Computed values

Cu$_{2}$MgSc in Fm-3m, cubic / DFT (PBEsol) / computed band-gap energy 0.00 eV
AlGaLuSi$_{2}$ in P3m1, trigonal / DFT (r2SCAN) / computed band-gap energy 0.00 eV
alpha-B$_{6}$O, under biaxial strain of -3% in the (0001) plane, other dimensions fixed / HSE06@PBE / computed band-gap energy 3.00 eV
CsAuSe$_{2}$O$_{8}$ in C2/m, monoclinic / DFT (r2SCAN) / computed band-gap energy 1.89 eV
Zr$_{2}$AgLiF$_{11}$ in C2/m, monoclinic / DFT (r2SCAN) / computed band-gap energy 1.39 eV
ZnSiN$_{2}$ in R3m, rhombohedral, (0001) biaxial strain, ε = -0.75% / PBE+D3(BJ) / computed band-gap energy 0.78 eV
CaC$_{2}$-I / WC / computed band-gap energy 1.08 eV
MgGeB$_{2}$O$_{6}$ in R-3, rhombohedral / DFT (PBE) / computed band-gap energy 4.30 eV
rock-salt SrSe in Fm-3m, at 2 GPa / PBE0 / computed band-gap energy 4.02 eV [experimental value: SrSe (NaCl type, Fm-3m) at ambient pressure: band gap 3.81 eV (single crystal, 2 K, indirect, X conduction band to Gamma valence band)]
Sn$_{2}$P$_{2}$S$_{6}$ in Pc, monoclinic / DD-r2SCANH with spin-orbit coupling / computed band-gap energy 2.80 eV
ZrPt$_{2}$Se$_{6}$ in P-31m, trigonal / hybrid DFT (HSE06) / computed band-gap energy 1.31 eV
VTiB$_{2}$ in P4/mmm, tetragonal, using the TiVC$_{2}$ cell parameters / DFT (LDA) / computed band-gap energy 0.00 eV
BaTeO$_{3}$ in P2$_{1}$/m, monoclinic / hybrid DFT (HSE06) / computed band-gap energy 3.90 eV [experimental value: band gap 3.7 eV (powder, diffuse reflectance)]
Mg$_{5}$Sb$_{2}$Te$_{2}$ in F-43m, cubic / hybrid DFT (HSE06) / computed band-gap energy 0.37 eV
PtCu2Al in P-3m1 / WC / computed band-gap energy 0.00 eV
Sn$_{5}$Co$_{6}$Y$_{3}$ in Immm, orthorhombic / DFT (r2SCAN) / computed band-gap energy 0.00 eV